First-principles data

At the HSE06 hybrid DFT level, BaCeO4Sr (Pmc2_1) shows a calculated E_g (direct) of 4.28 eV. At the r2SCAN+rVV10 level, CrS4V(0001) (P-6m2) (S-terminated, with Cr beneath and, on the other side, S-terminated, with V beneath) shows a mean surface energy γ of 0.18 J/m2, a cleavage energy E_cl of 23.0 meV/Å^2 and a tensile surface stress averaged over both faces and all in-plane directions of 0.0 N/m. At the r2SCAN+U level, O6TaVZr (P4_2nm) shows a calculated E_g (direct) of 1.51 eV and a calculated E_g^SOC of 1.50 eV. According to LAK, AlCaGaS4 (P4/nbm) (remark: doubtful: it includes the strain energy of another functional's geometry) has a formation energy of -1.5 eV atom⁻¹. According to r2SCAN meta-GGA, Ni2PTa (Pnma) has an average imaginary part of the interband relative permittivity (800–2500 nm) of 41. According to DFT (PBEsol), the (110) surface of InGaNAs (Pmc21) (16.4 Å film) has a surface electron affinity (EA) of 4.8 eV. At the r2SCAN+SOC level, F3In2 (C2/m) shows a Seebeck coefficient S (undoped, DOS scattering, 600 K) of -688 μV/K and a Seebeck coefficient S (undoped, DOS scattering, 900 K) of -463 μV/K. According to r2SCANh, As3BIn2O12 (P6_3/m) has an atomic volume of 14 A^3/atom. At the r2SCAN meta-GGA level, Pt4V (I4/m) shows a D(E_F) of 1.11 per eV per atom. According to r2SCAN meta-GGA, Ga2Ir2Ta2Zr (R-3m) has a D(E_F) of 0.20 per eV per atom. At the r2SCAN+rVV10 with HSE06 band edges level, PbSe (100) [Fm-3m] covered by KCl (100) [Fm-3m] shows a valence band lineup (KCl measured from PbSe) of -3.36 eV and a conduction band lineup (KCl measured from PbSe) of 2.93 eV. At the HSE06 hybrid DFT level, CMg4N4 (Pnma) shows a high-frequency dielectric constant of 4.19, a n of 2.05, a refractive index anisotropy (Δn) of 0.162, a reflectivity below the band gap of 0.118 and an electronic contribution to the polarizability of 12.3 Å³ per formula unit. At the revPBE+D3 level, antifluorite Li2O shows a B_0 of 93 GPa. Measurements on it find a bulk modulus of 75 GPa (antifluorite (alpha), powder XRD under pressure). According to r2SCAN+U, Ca2IrNiO6 (P2_1/c) has a B_0 of 156 GPa. At the r2SCAN+rVV10 level, hexagonal In2S4Zn (P-3m1) (at 300 K) shows a median group velocity of heat-carrying phonons along the direction of highest thermal conductivity of 1.9 km/s and a median relaxation time τ of the heat carriers in the direction of maximum thermal conductivity of 12 ps. According to HSE06 hybrid DFT, a Mn atom occupying a Sn lattice site (Mn_Sn) in kesterite Ag2S4SnZn has an ε(0/1-) − E_v of 0.53 eV, an E_c − ε(0/1-) of 1.10 eV, an ε(1-/2-) − E_v of 1.04 eV and an E_c − ε(1-/2-) of 0.59 eV. According to r2SCAN meta-GGA, BLaNiPt3 (P6/mmm) has a shear modulus of 77.2 GPa and an elastic modulus of 203 GPa. According to r2SCAN+SOC, Ba7F8In2Se6 (C2/m) has an intrinsic S at 900 K of -772 μV/K. According to r2SCAN meta-GGA, AsCu2S2Se (Cmc2_1) has an unscreened intraband plasma energy of 2.29 eV, a lowest bare plasma energy over all polarisations of 1.89 eV, a lowest-energy plasmon of 19.49 eV, an α_s (opaque sample) of 68 %, a daylight transmittance of a 10 nm film of 53 % and a width of the hyperbolic frequency range of 0.00 eV. According to r2SCAN meta-GGA, Ge7Ir3Sc (R-3c) has a N(E_F) with SOC of 0.08 per eV per atom. According to r2SCAN+rVV10, P4/nmm ZrSiSe(001) on Pm-3m HfRu(100) has a work of separation (WoS) of 2.27 J/m2, a minimum distance across the interface d_min of 2.59 angstrom and a contact potential of 0.477 eV. According to r2SCAN meta-GGA, ordered Ba0.5Ca0.5Ge2 (Immm) has a maximum ρλ over the transport axes of 44.1 ×10⁻¹⁶ Ω m². At the r2SCAN meta-GGA level, ordered Ba0.5Ca0.5Sn3 (P-6m2) shows an unscreened intraband plasma energy of 5.18 eV, a lowest bare plasma energy over all polarisations of 3.05 eV, a lowest-energy plasmon of 11.96 eV, a localised surface plasmon Q factor (−ε_1/ε_2) for 633 nm light of 0.19, an α_s (opaque sample) of 34 % and a daylight transmittance of a 10 nm film of 18 %. At the BLYP+D3 level, rocksalt CaO (Fm-3m) (+1% biaxial strain in the (110) plane) shows a strain-induced change in total energy of 2.059 meV atom⁻¹ and an average in-plane stress (tensile positive) of 2.384 GPa.